Computed values

Formula; Symmetry; System; Theory; Remark; Theoretical band gap [eV]; measured
Rb2B2Se7; C2/c; -; DFT (r2SCAN); -; 2.11; -
NdNiSb; F-43m; -; hybrid DFT (HSE06); 4f levels left out; 0.53; -
face-centered cubic Li; -; -; GW (G0W0 from PBE); -; 0.00; Li (phase not stated): band gap 0 eV (a metal, no gap)
AgBiMo2O8; I-4; -; hybrid DFT (HSE06); -; 3.44; -
Ba3(BO3)P; P6_3/mmc; -; hybrid DFT (HSE06); -; 2.27; -
CsBaSb; P4/nmm; -; r2SCAN+rVV10; -; 1.47; -
chalcopyrite BeGeN2; -; -; TPSS; -; 3.09; BeGeN2 (Pmc21): band gap 4.9 eV (powder, diffuse reflectance)
In6N4PAs; P3m1; (0001) biaxial strain, ε = -1%; DFT (r2SCAN); -; 0.00; -
LaMgAsO; P4/nmm; -; hybrid DFT (HSE06); -; 1.95; -
BiSbSi2O7; C2; -; rVV10; -; 2.16; -
K3Ca2PaTe6; C2/m; -; hybrid DFT (HSE06); -; 2.34; -
Na8SF6; R-3; at the lattice parameters of Ag8SF6; AK13; -; 7.55; -
Hf4MoN4; I4/m; on the lattice of Hf4ZrN4; hybrid DFT (HSE06); -; 0.00; -
LaYO3; P-3m1; -; GW (G0W0 from r2SCAN); -; 5.53; -
YAg2SbS4; P2/m; -; DFT (r2SCAN); -; 0.50; -
Sr2PdO3; Immm; -; GW (G0W0 from r2SCAN); -; 2.17; -
Ir2PtNi; Cmcm; -; optB88-vdW; -; 0.00; -
Ta4GaB; P4/mcc; -; BLYP; -; 0.00; -
FeB2O4; P-1; -; hybrid DFT (HSE06); -; 3.98; -
bismuthinite (Bi2S3); Pnma; -; HSE06+D3(BJ); -; 2.04; band gap 1.3 eV (direct)
CsBiMo2O8; Pccm; -; DFT (r2SCAN); -; 2.81; -
Ag4AlGaB2S8; C2; -; HSE03; -; 2.76; -
ICl; Cm; -; rVV10; -; 1.56; -
Ru5Pt4; I4/mmm; +1% [110] uniaxial strain; hybrid DFT (HSE06); -; 0.00; -
Na21CaZr12O35(NO2); Pm; start: r²SCAN; GW (G0W0 from r2SCAN); -; 5.42; -
rock-salt ZnO; -; -1.5% strain along [111], no Poisson relaxation; HSEsol; -; 2.71; unstrained ZnO (hexagonal, P63mc): band gap 3.3 eV
LaNp4O12; C2/m; -; DFT (r2SCAN); -; 0.00; -
CuGe; Immm; on the lattice of CuSi; optB88-vdW; -; 0.00; -
ErHPo; P-6m2; -; hybrid DFT (HSE06); 4f levels left out; 1.98; -
Ba2LaV3O11; P2_1/c; -; DFT (r2SCAN); -; 3.93; -
ZrB12; Fm-3m; -; DFT (r2SCAN); -; 0.00; band gap 0 eV (a metal, no gap)
MgPuF6; Fm-3m; -; DFT (r2SCAN); -; 1.44; -